Calculated properties

compound & symmetry & case & method & remark & result & expt. \\
\hline
cubic Co$_{2}$FeSi & No. 225 & - & AM05 & - & magnetic moment 1.30 μB/atom & saturation moment per atom 1.48 μB (1.8 K, SQUID magnetometry) \\
IrSi(001)/Si(111) contact with C dopant atoms on interfacial Si sites & - & 1.3×10¹⁴ cm⁻² & DFT-HSE06 & another sort of site lies lower; the contact is strongly strained; an idealized interface; the same calculation in r2SCAN failed its lab check & segregation energy (from the interior of Si) -0.68 eV; segregation energy (from the interior of IrSi) -3.44 eV; partition energy (inside IrSi less inside Si) 2.75 eV & - \\
Pb2HgSnSe4 & P2/m & - & DFT-r2SCAN & - & formation energy -0.45 eV/atom & - \\
monoclinic FeSb$_{4}$ & No. 12 & - & DFT-r2SCAN & without scattering by electrons or spins; metallic, and in good metals electrons carry most of the heat; the lattice part leaves out scattering by electrons, so may be too high & lattice thermal conductivity along a at 300 K by the Boltzmann equation in r2SCAN 7.83 W/(m K); lattice thermal conductivity along b at 300 K by the Boltzmann equation in r2SCAN 7.24 W/(m K); lattice thermal conductivity along c at 300 K by the Boltzmann equation in r2SCAN 5.66 W/(m K); mean lattice thermal conductivity with one isotope of each element at 300 K by the Boltzmann equation in r2SCAN 7.04 W/(m K); lattice thermal conductivity in its best direction at 300 K by the Boltzmann equation in r2SCAN 8.09 W/(m K) & - \\
c-BN (110)/Nb$_{4}$N$_{5}$ interface & - & - & r²SCAN with HSE06 band edges & this method failed its lab check & electron barrier 2.89 eV; hole barrier 2.89 eV & - \\
monoclinic Ba$_{2}$V$_{5}$O$_{8}$(PO$_{4}$)$_{4}$ & No. 8 & - & r²SCAN+U & - & energy above hull 12 meV/atom; density 3.46 g/cm³ & - \\
tetragonal CaScIr & No. 129 & - & DFT-r2SCAN & - & wavelength (dip in reflectance) 530 nm; reflectance (dip in reflectance) 31 % & - \\
tetragonal C$_{8}$H$_{16}$Cu$_{4}$I$_{4}$S$_{4}$ & No. 85 & - & r²SCAN+rVV10 & - & electron effective mass 0.65 m_e & - \\
amorphous Bi70Nb14Ta9Ti7 oxide & - & - & r²SCAN+rVV10 & a learned potential made the glass & density 7.76 g/cm³ & - \\
L21 Ni$_{2}$NbSn & - & - & DFT-r2SCAN & - & bulk modulus 189 GPa & - \\
δ-NbN (100)/BPO$_{4}$ (100) & - & - & r²SCAN+rVV10 & - & shortest distance across 2.08 Å; interface dipole -2.04 eV & - \\
cubic zirconium vanadate & No. 205 & point defect Ti$_\text{Zr}$, substituted fraction x = 1/4 & DFT-r2SCAN & - & lattice constant a 8.820 Å; mean distance from the doped site to its 6 nearest neighbours 1.943 Å; change in volume per atom -3.132 % & - \\
AgNpO2(SeO3) & P21/c & - & DFT-r2SCAN & - & sizes of spin moments (with spin-orbit coupling, Np) 1.52 μB & - \\
γ-MnS & P63mc & - & r²SCAN and HSE06 & signs depend on the cell's orientation & piezoelectric stress coefficient (e15) -0.10 C/m²; piezoelectric stress coefficient (e31) -0.18 C/m²; piezoelectric stress coefficient (e33) 0.27 C/m² & - \\
monoclinic CeAcN$_{2}$I & No. 11 & - & r²SCAN+rVV10 shifted to the HSE06 gap & - & refractive index at long wavelengths 2.38; electronic permittivity 5.64; refractive index at 589 nm 2.54; birefringence at long wavelengths 0.196; birefringence at 589 nm 0.244; Abbe number 8.6 & - \\
Co8N & Fm-3m & - & DFT-HSE06 & doubtful: the cells may be in different spin or electronic states, so their differences needn't come from the stated change & density of states within about 0.2 eV of the Fermi level 0.418 states/eV per atom; spin polarisation near the Fermi level -35.69 %; largest spin moment on one atom 1.991 μB & - \\
BaO (100)/Sc$_{2}$O$_{3}$ (110) & - & - & r²SCAN+rVV10 & - & work of separation 1.18 J/m²; shortest distance across 2.04 Å; interface dipole -1.83 eV & - \\
RbTlS & P3m1 & - & r²SCAN+D3(BJ) & - & mean electronic relative permittivity 5.125; long-wavelength refractive index (mean over directions) 2.264 & - \\
monoclinic BaSr$_{2}$CdBr$_{8}$ & No. 10 & - & r²SCAN+rVV10 & - & quadrupole coupling size (Sr) 14.1 MHz; highest NQR line (Sr) 2.33 MHz; field gradient Vzz (Cd) 2.47 ×10²¹ V/m²; field gradient's asymmetry (Cd) 0.01 & - \\
hexagonal Ti$_{4}$AlSiC$_{2}$(11$\bar{2}$0) surface & No. 187 & 7.6 Å thick film & HSE12 & - & work function 3.18 eV & - \\
monoclinic NaTlCdS$_{2}$ & No. 12 & - & DFT-r2SCAN & - & static dielectric constant 14.9 & - \\
monoclinic Ba$_{2}$Sb$_{3}$ & No. 14 & - & r²SCAN+rVV10 & - & shear modulus 18.0 GPa; Young's modulus 45.5 GPa; Poisson ratio 0.27; density 5.68 g/cm³; hydrostatic bulk modulus 32.3 GPa; universal anisotropy index 0.06 & - \\
cubic ordered Ga$_{0.25}$Al$_{0.75}$As & No. 215 & point defect Al$_\text{i}$, under the most favorable growth conditions for the defect & r²SCAN with HSE06 band edges & further charges may be stable & formation energy with Fermi level at valence band top (charge +3) 0.67 eV; formation energy with Fermi level at valence band top (charge +2) 1.45 eV & - \\
ScMn$_{0.722}$Ag$_{0.278}$Ge & No. 189 & random substitutional alloy & DFT-r2SCAN & - & mixing energy 13.4 meV/atom; interaction parameter 0.201 eV per shared site; density 5.88 g/cm³; volume above Vegard's law 0.4 % & - \\